The first ionisation energy is 8.44 eV for Os, 14.00 eV for Kr, 7.65 eV for Mg, 7.58 eV for Ag, 5.99 eV for Al and 5.86 eV for Tb.